DFT results

La3NiZn [C2/m]; r2SCAN meta-GGA (remark: metallic, and in good metals electrons carry most of the heat); bulk over shear modulus: 4.08; longitudinal sound speed: 2.95 km/s; transverse sound speed: 1.27 km/s; mean sound speed: 1.43 km/s; Debye temperature: 144 K; minimum lattice thermal conductivity: 0.35 W/(m K)
BiMnO(PO4) [P-1]; r²SCAN+U; bulk over shear modulus: 2.04; longitudinal sound speed: 4.36 km/s; transverse sound speed: 2.37 km/s; mean sound speed: 2.65 km/s; Debye temperature: 334 K; minimum lattice thermal conductivity: 0.91 W/(m K)
Sr2PdPt4In3 [P-4m2]; r2SCAN meta-GGA (remark: metallic, and in good metals electrons carry most of the heat); bulk over shear modulus: 3.99; longitudinal sound speed: 3.46 km/s; transverse sound speed: 1.50 km/s; mean sound speed: 1.70 km/s; Debye temperature: 180 K; minimum lattice thermal conductivity: 0.46 W/(m K)
Ti2V2Ru [I4/mmm]; r2SCAN meta-GGA (remark: metallic, and in good metals electrons carry most of the heat); bulk over shear modulus: 1.83; longitudinal sound speed: 6.18 km/s; transverse sound speed: 3.48 km/s; mean sound speed: 3.87 km/s; Debye temperature: 469 K; minimum lattice thermal conductivity: 1.2 W/(m K)
Cu6SnSi [Pmm2]; r2SCAN meta-GGA (remark: metallic, and in good metals electrons carry most of the heat); bulk over shear modulus: 2.72; longitudinal sound speed: 4.94 km/s; transverse sound speed: 2.45 km/s; mean sound speed: 2.75 km/s; Debye temperature: 350 K; minimum lattice thermal conductivity: 1.0 W/(m K)
Sc2ZrSe [Cmcm]; r2SCAN meta-GGA (remark: metallic, and in good metals electrons carry most of the heat); bulk over shear modulus: 1.56; longitudinal sound speed: 5.61 km/s; transverse sound speed: 3.30 km/s; mean sound speed: 3.66 km/s; Debye temperature: 396 K; minimum lattice thermal conductivity: 0.90 W/(m K)
Mo2Rh5Ir [Amm2]; r2SCAN meta-GGA (remark: metallic, and in good metals electrons carry most of the heat); bulk over shear modulus: 2.03; longitudinal sound speed: 6.21 km/s; transverse sound speed: 3.39 km/s; mean sound speed: 3.78 km/s; Debye temperature: 466 K; minimum lattice thermal conductivity: 1.2 W/(m K)
CoFeGe2O6 [C2/c]; r²SCAN+U; bulk over shear modulus: 2.36; longitudinal sound speed: 6.34 km/s; transverse sound speed: 3.30 km/s; mean sound speed: 3.69 km/s; Debye temperature: 491 K; minimum lattice thermal conductivity: 1.4 W/(m K)
Sc4SbN3 [P63/mmc]; r2SCAN meta-GGA (remark: metallic, and in good metals electrons carry most of the heat); bulk over shear modulus: 1.58; longitudinal sound speed: 7.44 km/s; transverse sound speed: 4.36 km/s; mean sound speed: 4.83 km/s; Debye temperature: 597 K; minimum lattice thermal conductivity: 1.5 W/(m K)
half-Heusler ScNiSb; r2SCAN meta-GGA; bulk over shear modulus: 1.52; longitudinal sound speed: 5.64 km/s; transverse sound speed: 3.34 km/s; mean sound speed: 3.70 km/s; Debye temperature: 414 K; minimum lattice thermal conductivity: 0.97 W/(m K)
AuZn2 [Cmcm]; r2SCAN meta-GGA (remark: metallic, and in good metals electrons carry most of the heat); bulk over shear modulus: 3.25; longitudinal sound speed: 3.73 km/s; transverse sound speed: 1.74 km/s; mean sound speed: 1.96 km/s; Debye temperature: 236 K; minimum lattice thermal conductivity: 0.66 W/(m K)
Cs2Cu(SeO4)2·4H2O [P21/c]; r2SCAN meta-GGA; bulk over shear modulus: 2.21; longitudinal sound speed: 3.20 km/s; transverse sound speed: 1.70 km/s; mean sound speed: 1.90 km/s; Debye temperature: 238 K; minimum lattice thermal conductivity: 0.65 W/(m K)
MgHf4Zn [P4/mmm]; r2SCAN meta-GGA (remark: metallic, and in good metals electrons carry most of the heat); bulk over shear modulus: 2.01; longitudinal sound speed: 3.74 km/s; transverse sound speed: 2.04 km/s; mean sound speed: 2.28 km/s; Debye temperature: 246 K; minimum lattice thermal conductivity: 0.57 W/(m K)
Sc4GeSbSe2 [P2/m]; r2SCAN meta-GGA (remark: metallic, and in good metals electrons carry most of the heat); bulk over shear modulus: 1.55; longitudinal sound speed: 5.37 km/s; transverse sound speed: 3.16 km/s; mean sound speed: 3.50 km/s; Debye temperature: 373 K; minimum lattice thermal conductivity: 0.83 W/(m K)
Sc3SiTe2 [C2/m]; r2SCAN meta-GGA (remark: metallic, and in good metals electrons carry most of the heat); bulk over shear modulus: 1.56; longitudinal sound speed: 5.17 km/s; transverse sound speed: 3.04 km/s; mean sound speed: 3.37 km/s; Debye temperature: 348 K; minimum lattice thermal conductivity: 0.75 W/(m K)
ZnS [P3m1]; r2SCAN meta-GGA; bulk over shear modulus: 2.20; longitudinal sound speed: 5.52 km/s; transverse sound speed: 2.94 km/s; mean sound speed: 3.28 km/s; Debye temperature: 362 K; minimum lattice thermal conductivity: 0.87 W/(m K) [expt.: ZnS (F-43m): longitudinal speed of sound 5.4 km/s (from the elastic moduli and density), transverse speed of sound 2.78 km/s (from the shear modulus and density); ZnS (zincblende, F-43m): Debye temperature 315 K]
Pt3CuZn4 [I4/mmm]; r2SCAN meta-GGA (remark: metallic, and in good metals electrons carry most of the heat); bulk over shear modulus: 2.83; longitudinal sound speed: 4.39 km/s; transverse sound speed: 2.15 km/s; mean sound speed: 2.42 km/s; Debye temperature: 300 K; minimum lattice thermal conductivity: 0.84 W/(m K)
PtZnGe [F-43m]; r2SCAN meta-GGA (remark: metallic, and in good metals electrons carry most of the heat); bulk over shear modulus: 8.13; longitudinal sound speed: 3.80 km/s; transverse sound speed: 1.24 km/s; mean sound speed: 1.41 km/s; Debye temperature: 162 K; minimum lattice thermal conductivity: 0.52 W/(m K)
Zr4GeN2S [P-6m2]; r2SCAN meta-GGA (remark: metallic, and in good metals electrons carry most of the heat); bulk over shear modulus: 2.19; longitudinal sound speed: 6.45 km/s; transverse sound speed: 3.43 km/s; mean sound speed: 3.84 km/s; Debye temperature: 459 K; minimum lattice thermal conductivity: 1.2 W/(m K)
Ta2VRu [P4/mmm]; r2SCAN meta-GGA (remark: metallic, and in good metals electrons carry most of the heat); bulk over shear modulus: 2.19; longitudinal sound speed: 5.32 km/s; transverse sound speed: 2.84 km/s; mean sound speed: 3.17 km/s; Debye temperature: 378 K; minimum lattice thermal conductivity: 0.98 W/(m K)
Pd7SnSi2 [I4/mmm]; r2SCAN meta-GGA (remark: metallic, and in good metals electrons carry most of the heat); bulk over shear modulus: 2.97; longitudinal sound speed: 5.04 km/s; transverse sound speed: 2.43 km/s; mean sound speed: 2.73 km/s; Debye temperature: 326 K; minimum lattice thermal conductivity: 0.88 W/(m K)
Ta2CoIr5 [Amm2]; r2SCAN meta-GGA (remark: metallic, and in good metals electrons carry most of the heat); bulk over shear modulus: 1.82; longitudinal sound speed: 5.29 km/s; transverse sound speed: 2.98 km/s; mean sound speed: 3.31 km/s; Debye temperature: 405 K; minimum lattice thermal conductivity: 1.1 W/(m K)
Sr2CaNbO6 [P21/c]; r2SCAN meta-GGA; bulk over shear modulus: 2.10; longitudinal sound speed: 6.34 km/s; transverse sound speed: 3.42 km/s; mean sound speed: 3.82 km/s; Debye temperature: 468 K; minimum lattice thermal conductivity: 1.2 W/(m K)
LaSnSbO6 [P312]; r2SCAN meta-GGA; bulk over shear modulus: 2.42; longitudinal sound speed: 5.96 km/s; transverse sound speed: 3.07 km/s; mean sound speed: 3.44 km/s; Debye temperature: 422 K; minimum lattice thermal conductivity: 1.1 W/(m K)
Pd12In3Al [P4/mmm]; r2SCAN meta-GGA (remark: metallic, and in good metals electrons carry most of the heat); bulk over shear modulus: 4.03; longitudinal sound speed: 4.48 km/s; transverse sound speed: 1.93 km/s; mean sound speed: 2.18 km/s; Debye temperature: 260 K; minimum lattice thermal conductivity: 0.74 W/(m K)
Y4Ga2O [P21/m]; r2SCAN meta-GGA (remark: metallic, and in good metals electrons carry most of the heat); bulk over shear modulus: 2.02; longitudinal sound speed: 4.56 km/s; transverse sound speed: 2.49 km/s; mean sound speed: 2.78 km/s; Debye temperature: 285 K; minimum lattice thermal conductivity: 0.63 W/(m K)
Hf6ZnIn [P4/mmm]; r2SCAN meta-GGA (remark: metallic, and in good metals electrons carry most of the heat); bulk over shear modulus: 1.80; longitudinal sound speed: 3.89 km/s; transverse sound speed: 2.20 km/s; mean sound speed: 2.45 km/s; Debye temperature: 266 K; minimum lattice thermal conductivity: 0.61 W/(m K)
BaCo2GeAs [I4mm]; r2SCAN meta-GGA (remark: metallic, and in good metals electrons carry most of the heat); bulk over shear modulus: 1.72; longitudinal sound speed: 4.13 km/s; transverse sound speed: 2.36 km/s; mean sound speed: 2.62 km/s; Debye temperature: 288 K; minimum lattice thermal conductivity: 0.67 W/(m K)
Y12Co6Ga [Im-3]; r2SCAN meta-GGA (remark: metallic, and in good metals electrons carry most of the heat); bulk over shear modulus: 1.67; longitudinal sound speed: 4.15 km/s; transverse sound speed: 2.39 km/s; mean sound speed: 2.66 km/s; Debye temperature: 275 K; minimum lattice thermal conductivity: 0.60 W/(m K)
Mo5Rh4Pd [P4/mmm]; r2SCAN meta-GGA (remark: metallic, and in good metals electrons carry most of the heat); bulk over shear modulus: 1.91; longitudinal sound speed: 6.46 km/s; transverse sound speed: 3.59 km/s; mean sound speed: 3.99 km/s; Debye temperature: 487 K; minimum lattice thermal conductivity: 1.3 W/(m K)
La3RhPd2InSn2 [Amm2]; r2SCAN meta-GGA (remark: metallic, and in good metals electrons carry most of the heat); bulk over shear modulus: 2.66; longitudinal sound speed: 3.96 km/s; transverse sound speed: 1.98 km/s; mean sound speed: 2.23 km/s; Debye temperature: 230 K; minimum lattice thermal conductivity: 0.53 W/(m K)
HfRhBi [F-43m]; r2SCAN meta-GGA; bulk over shear modulus: 2.44; longitudinal sound speed: 4.14 km/s; transverse sound speed: 2.13 km/s; mean sound speed: 2.38 km/s; Debye temperature: 255 K; minimum lattice thermal conductivity: 0.60 W/(m K)